{"compound": "tetragonal MnPd", "space_group": "P4/mmm", "method": "mBEEF", "average volume per atom [Å³/atom]": 15, "measured": "volume 14.84 Å³/atom (diffraction)"}
{"compound": "trigonal InAlF₆", "space_group": "P3̄1c", "method": "r²SCAN", "average volume per atom [Å³/atom]": 12}
{"compound": "monoclinic LaAs₅O₉", "space_group": "Cm", "method": "r²SCAN+rVV10", "average volume per atom [Å³/atom]": 16}
{"compound": "triclinic NO₂", "space_group": "P1̄", "method": "optPBE-vdW", "average volume per atom [Å³/atom]": 13, "measured": "NO2 (P21/c): volume 13.54 Å³/atom (228 K, diffraction)"}
{"compound": "antifluorite Be₂C", "method": "HSEsol", "average volume per atom [Å³/atom]": 7, "measured": "volume 6.77 Å³/atom (diffraction)"}
{"compound": "cubic HfV₄W", "space_group": "F4̄3m", "method": "r²SCAN", "average volume per atom [Å³/atom]": 15}
{"compound": "monoclinic Li₂TbSbS₄", "space_group": "P2/m", "method": "r²SCAN", "average volume per atom [Å³/atom]": 21}
{"compound": "orthorhombic PbMg₂Se₂Te", "space_group": "Immm", "system": "uniaxially strained by +2.25% along [001]", "method": "MACE-MPA-0 (machine-learned potential)", "average volume per atom [Å³/atom]": 26}
{"compound": "V4MnNiIrSn", "space_group": "P4/mmm", "system": "no spin", "method": "r²SCAN", "average volume per atom [Å³/atom]": 14}
{"compound": "D03 Ta₃W", "method": "r²SCAN+SOC", "average volume per atom [Å³/atom]": 17}
{"compound": "LiTmNiSn", "space_group": "F-43m", "method": "r²SCAN", "average volume per atom [Å³/atom]": 17}
{"compound": "monoclinic CuNiO₂", "space_group": "C2/m", "system": "+0.5% equibiaxial strain in (001)", "method": "GGA-PBEsol", "average volume per atom [Å³/atom]": 9}
{"compound": "tetragonal Li₂Mg₂SbAs", "space_group": "P4mm", "method": "r²SCAN", "average volume per atom [Å³/atom]": 22}
{"compound": "rhombohedral Si₂S₃", "space_group": "R3̄m", "method": "SCAN+rVV10", "average volume per atom [Å³/atom]": 17}
{"compound": "InSnSb", "space_group": "P63mc", "system": "+1.2% uniaxial strain along [0001]", "method": "mBEEF", "average volume per atom [Å³/atom]": 29}
{"compound": "monoclinic Sc₅HfAs₆", "space_group": "C2/m", "method": "r²SCAN", "average volume per atom [Å³/atom]": 20}
{"compound": "Gd2S3-type Y2O3", "space_group": "Pnma", "system": "+0.8% biaxial strain in the (001) plane", "method": "r²SCAN", "average volume per atom [Å³/atom]": 13, "measured": "unstrained Y2O3 (Ia-3): volume 14.87 Å³/atom (diffraction)"}
{"compound": "rhombohedral HfCo₃", "space_group": "R3̄m", "method": "r²SCAN", "average volume per atom [Å³/atom]": 13}
{"compound": "orthorhombic Ta₄IrMg₃", "space_group": "Pmmm", "method": "SevenNet-0 (machine-learned potential)", "average volume per atom [Å³/atom]": 18}
{"compound": "WPt2Cu", "space_group": "P4/mmm", "method": "GGA-PBEsol", "average volume per atom [Å³/atom]": 14}
{"compound": "monoclinic LuAgTeSe", "space_group": "P2/m", "method": "PET-MAD-S 1.6 (machine-learned potential)", "average volume per atom [Å³/atom]": 26}
{"compound": "trigonal GdHoAg₂O₄", "space_group": "P3̄m1", "method": "r²SCAN", "average volume per atom [Å³/atom]": 17}
{"compound": "monoclinic KFeSe₂", "space_group": "C2/c", "system": "-1.5% equibiaxial strain in (001)", "method": "r²SCAN", "average volume per atom [Å³/atom]": 27}
{"compound": "antifluorite Na₂S", "space_group": "Fm3̄m", "method": "WC", "average volume per atom [Å³/atom]": 23, "measured": "volume 23.39 Å³/atom (diffraction)"}